Simulation summary

Within PET-OMAD-S (machine-learned potential), Heusler HfCu2Al (space group Fm-3m) is found to have a softest optical mode frequency at q = 0 (negative if unstable) of 132.2 cm-1, a directionally averaged linear coefficient of thermal expansion (CTE) at 300 K of 12.48 10⁻⁶/K, a macroscopic Grüneisen parameter at 300 K of 1.847, an isobaric heat capacity Cp at T = 300 K of 96.08 J/(mol K) and an entropy (298.15 K) of 140.20 J/(mol K).
Within PET-OMAD-S (machine-learned potential), tetragonal KLiSe (space group P4/nmm) is found to have a softest optical mode frequency at q = 0 (negative if unstable) of 89.95 cm-1, a directionally averaged linear coefficient of thermal expansion (CTE) at 300 K of 29.79 10⁻⁶/K, a linear thermal expansion coefficient perpendicular to the c axis at 300 K of 25.10 10⁻⁶/K, a c-axis coefficient of thermal expansion (CTE) at 300 K of 39.16 10⁻⁶/K, a macroscopic Grüneisen parameter at 300 K of 1.351 and an isobaric heat capacity Cp at T = 300 K of 72.03 J/(mol K).
Within PET-OMat, anharmonic (SCPH), at 300 K, on a structure that the potential relaxed and DFT didn't, trigonal LaRhSeO6 (space group P312) (temperature: 300) is found to have a SCPH atomic volume at 300 K using a machine learning interatomic potential of 13.31 A^3/atom and a SCPH vibrational entropy S_vib at 300 K (MLIP) of 178.2 J/(mol K).
Within PBEsol, AlB2-type HfB2 (space group P6/mmm) is found to have a directionally averaged linear coefficient of thermal expansion (CTE) at 300 K of 4.684 10⁻⁶/K, a macroscopic Grüneisen parameter at 300 K of 1.365, an isobaric heat capacity Cp at T = 300 K of 48.30 J/(mol K) and an entropy (298.15 K) of 41.34 J/(mol K). Experiment gives it a linear thermal expansion coefficient of 5.3 10⁻⁶/K (C32), a heat capacity of 50.1 J/(mol K) and a standard entropy of 10.2 cal/(mol K) (298 K).
hexagonal Sr4IrPt3 (space group P6_3/mmc) was studied in a learned potential, harmonic, on a structure that the potential relaxed and DFT didn't, where its ω_upper/ω_lower of the lowest phonon gap (MLIP, 1 if none) equals 1, its ZPE (MLIP) equals 19.2 meV/atom and its vibrational contribution to the entropy at T = 298 K (ML potential) equals 359.2 J/(mol K).
Within PBEsol, harmonic, at constant volume, CuNiCr2O6 (space group R3) is found to have a harmonic Cv(298 K) from PBEsol of 194 J/(mol K).
Within PBEsol, quasi-harmonic to first order, at constant pressure, with the electrons' part, if any, Zr5AlPb3 (space group P63/mcm) is found to have a heat capacity at constant pressure at 300 K by PBEsol of 220.5 J/(mol K).
layered LiRhO2 (space group R-3m) was studied in PBEsol, where its isobaric heat capacity Cp at T = 300 K equals 79.28 J/(mol K), its entropy (298.15 K) equals 69.04 J/(mol K) and its directionally averaged long-wavelength refractive index equals 2.729.
triclinic Ag3BiS3 (space group P-1) was studied in PET-MAD, harmonic, at constant volume, on a structure that the potential relaxed and DFT didn't, where its harmonic vibrational heat capacity at T = 298 K using a machine-learning force field (MLFF) equals 166.6 J/(mol K).
Within a learned potential, harmonic, at constant volume, on a structure that the potential relaxed and DFT didn't, tetragonal Li2HgCl4 (space group I-42m) is found to have a harmonic vibrational heat capacity at T = 298 K using a machine-learning force field (MLFF) of 158.2 J/(mol K).
Within r2SCAN, harmonic, tetragonal BaCu2As2 (space group I4/mmm) is found to have an upper-to-lower edge frequency ratio of the lowest phonon band gap (r2SCAN, 1 if no gap) of 1.18, a ZPVE (r²SCAN) of 22.6 meV/atom and a vibrational contribution to the entropy at 298 K using the r²SCAN functional of 208.0 J/(mol K).
Within PBEsol with the coupling to phonons, α-ThSi2-type lanthanum disilicide is found to have a Sommerfeld coefficient of 5.97 mJ/(mol K²). In the lab, LaSi2 (I41/amd) shows a Sommerfeld coefficient of 6 mJ/(mol K²) (ThSi2 type, polycrystal).
rhombohedral Ba2NCl (space group R-3m) was studied in LDA, where its softest optical mode frequency at q = 0 (negative if unstable) equals 68.50 cm-1, its directionally averaged linear coefficient of thermal expansion (CTE) at 300 K equals 12.39 10⁻⁶/K, its linear thermal expansion coefficient perpendicular to the c axis at 300 K equals 12.56 10⁻⁶/K, its c-axis coefficient of thermal expansion (CTE) at 300 K equals 12.03 10⁻⁶/K, its macroscopic Grüneisen parameter at 300 K equals 1.248 and its isobaric heat capacity Cp at T = 300 K equals 96.64 J/(mol K).
Within a learned potential, quasi-harmonic to first order, at constant pressure, on a structure that the potential relaxed and DFT didn't, cubic GdMgAg2 (space group Fm-3m) is found to have a MLIP-predicted specific heat at constant pressure at 300 K of 99.2 J/(mol K).
alpha-tantalum (Ta) (at 8 GPa) was studied in PBEsol, where its directionally averaged linear coefficient of thermal expansion (CTE) at 300 K equals 5.801 10⁻⁶/K, its macroscopic Grüneisen parameter at 300 K equals 1.695, its isobaric heat capacity Cp at T = 300 K equals 25.25 J/(mol K) and its entropy (298.15 K) equals 39.60 J/(mol K). When Ta (Im-3m) at ambient pressure is measured, the linear thermal expansion coefficient is 6.5 10⁻⁶/K (at STP), the Grüneisen parameter is 1.75 (293 K, from expansion) and the standard entropy is 41.5 J/(mol K) (298.15 K, evaluated compilation). When Ta (bcc, Im-3m) at ambient pressure is measured, the heat capacity is 25.7 J/(mol K) (293 K).
cubic RhH2 (rhodium dihydride) (space group Fm-3m) (at: L) was studied in r2SCAN, harmonic, where its upper-to-lower edge frequency ratio of the lowest phonon band gap (r2SCAN, 1 if no gap) equals 1.7, its ZPVE (r²SCAN) equals 110.3 meV/atom, its vibrational contribution to the entropy at 298 K using the r²SCAN functional equals 45.6 J/(mol K), its r2SCAN harmonic phonon heat capacity at 298 K equals 40.8 J/(mol K) and its ω_min(L) from r2SCAN (negative if imaginary) equals 92 cm-1.